Calculated properties

## strontium stannate (Imma), ε_biax = +2% in the (100) plane
HSE06 hybrid DFT results
atomic volume: 13.6 Å^3/atom
measured: unstrained SrSnO3 (Pnma): volume = 13.13 Å³/atom (diffraction)

## MgCu2-type Al2Lu
r2SCAN meta-GGA results
atomic volume: 19.0 Å^3/atom

## TlC4O2F2 (P-1), -1.5% uniaxial strain along [010]
HSE06 hybrid DFT results
remark: doubtful: it relaxed to a cell whose proportions differ from the given one's by over 8%
atomic volume: 14.9 Å^3/atom
measured: unstrained TlC4O2F2 (P-1): volume = 13.59 Å³/atom (293 K, diffraction)

## PbCdSn2Se4 (Cmmm)
r2SCAN meta-GGA results
atomic volume: 26.7 Å^3/atom